Simulation summary

[r2SCAN+rVV10] Ba2GeTe2Se2 (P21/m): mean atomic volume = 34 Å³ per atom [measured: volume = 33.13 Å³/atom (diffraction)]
[r2SCAN+rVV10 and r2SCAN] BaSrMgBi2 (Cmc21) (remark: signs depend on the cell's orientation): d15 = 2.9 pC/N, d24 = 14.3 pC/N, d31 = 3.2 pC/N, d32 = 19.1 pC/N, d33 = -33.9 pC/N
[HSE06+D3] C9H8ClNO3 (P-1): conduction-band effective mass = 3.70 mₑ
[r2SCAN+rVV10] ordered Rb₀.₅Li₀.₅CeS₂ (Cmcm, No. 63), at 600 K: median free path of the heat carriers = 19 nm, median speed of heat-carrying phonons = 2.2 km s⁻¹, median phonon lifetime (heat-carrying modes) = 7.8 ps
[r²SCAN] amorphous Co81B10Mo9 (remark: a learned potential made the glass; this method failed its lab check): lattice thermal conductivity at 300 K = 0.94 W/(m K)
[r²SCAN] Y-Sc-Pt compound Y₃Sc₇Pt₄ (C2/m, No. 12): Y 4d PDOS at E_F (states/eV/Y atom) = 1.39, Sc 3d PDOS at E_F (states/eV/Sc atom) = 1.13, Pt 5d PDOS at E_F (states/eV/Pt atom) = 0.12
[r²SCAN] Ca-Sc-Ag compound Ca₂ScAg₃ (P4/mmm, No. 123): calculated band-gap energy = 0.0 eV
[r2SCAN+rVV10] copper chromium telluride Cu₂CrTe₄ (P4̄2m, No. 111): magnitude of the Cr spin magnetic moment with spin-orbit coupling = 2.30 Bohr magnetons
[r²SCAN] scandium titanium indium nitride Sc₄Ti₂In₃N₃ (C2/c, No. 15): N(E_F) = 0.40 per eV per atom
[r²SCAN] lanthanum titanium palladium antimonide La₂TiPd₃Sb₄ (P4̄m2, No. 115): La 5d PDOS at E_F (states/eV/La atom) = 0.55, La 4f PDOS at E_F (states/eV/La atom) = 0.087, Ti 3d PDOS at E_F (states/eV/Ti atom) = 0.86, Pd 4d PDOS at E_F (states/eV/Pd atom) = 0.16, Sb 5s PDOS at E_F (states/eV/Sb atom) = 0.036, Sb 5p PDOS at E_F (states/eV/Sb atom) = 0.19
[r²SCAN] LaPdSn2 (Cmcm): mean atomic volume = 25 Å³ per atom
[HSE06] amorphous SrTiO3, interstitial Li (remark: this method failed its lab check; a learned potential made the glass; the carrier often lies away from the defect): std. dev. of the +1/0 charge transition level (above VBM, over sites) = 0.21 eV
[optB88-vdW] barium copper nickel oxide Ba₂CuNiO₄ (C2/m, No. 12), -1% biaxial strain in the (001) plane: total magnetic moment per atom = 0.1 Bohr magnetons per atom
[r²SCAN] ordered Mg₀.₂Zn₀.₈Ni (P4/mmm, No. 123): principal component of the electric field gradient at the magnesium site = -0.62 ×10²¹ V/m², Mg-site field-gradient asymmetry parameter = 0.00, magnitude of C_Q(Mg) = 3.00 MHz, highest-frequency Mg NQR line = 0.901 MHz
[r²SCAN] La-Co-Al compound LaCo₂Al₉ (P6/mmm, No. 191): ε″ (interband, 3 eV) = 20, ε″ (interband, 5 eV) = 8.1
[HISS] Sr₂TiGeO₆ (C2/m, No. 12), on the lattice of Sr2TiSnO6: calculated minimum direct band gap = 4.812 eV